First-principles data

When Ag2HgGeS2Se2 (Fmm2) is calculated with HSE, the heat of formation is -0.29 eV atom⁻¹. In experiments on AlAsO4 (low-quartz type, P3121), the bulk modulus is 36 GPa (single crystal, single-crystal X-ray diffraction in diamond-anvil cell). We ran r²SCAN+rVV10 on AlAsO₄ (No. 65) and found that its incompressibility is 243 GPa. We ran HSE on Pr on Cd's site in CsHoCdTe3 (Cmcm) (remark: 4f levels left out) and found that its trap level Et − Ev (+/0) is 1.66 eV, its trap depth Ec − Et (+/0) is 0.53 eV, its trap level Et − Ev (0/-) is 2.09 eV and its trap depth Ec − Et (0/-) is 0.10 eV. When Ga6N5As (P31m) is calculated with GFN1-xTB (tight binding), the atomic volume is 14.3 Å^3/atom. We ran r²SCAN+rVV10 on Tl3TiSb3S8 (R-3m) and found that its E(VB) − E(VB−1) is 0.02 eV. When BaMgBiF (No. 129) is calculated with r²SCAN + spin-orbit coupling (remark: The undoped crystal's own electrons and holes change the coefficient by 10 μV/K or more up to 10¹⁸ per cm³ at 900 K, and the second set's often at heavier doping and lower temperature too. Those values hang on the gap, and on giving electrons and holes the same relaxation time. r2SCAN usually makes a gap too narrow. HSE06 gives these bands a gap of 0.90 eV), the Seebeck tensor component Saa at 600 K without doping is -5 μV K⁻¹, the Seebeck tensor component Saa at 900 K without doping is -16 μV K⁻¹, the Seebeck coefficient along c at zero doping and T = 600 K is -860 μV K⁻¹ and the Seebeck coefficient along c at zero doping and T = 900 K is -674 μV K⁻¹. When bixbyite Yb₂O₃ is calculated with r²SCAN, the average net Bader charge per Yb atom is 2.12 e and the average net Bader charge per O atom is -1.42 e. We ran G0W0@r²SCAN on Au₂SnO₃ (No. 19) and found that its electron complexity factor (G0W0) is 2, its G0W0 electron effective mass along the lightest direction is 0.49 m_0, its maximum eigenvalue of the G0W0 electron effective mass tensor is 1.81 m_0, its assured electron complexity factor (G0W0) is 2 and its assured electron DOS mass mde from one-shot GW is 1.13 m_0.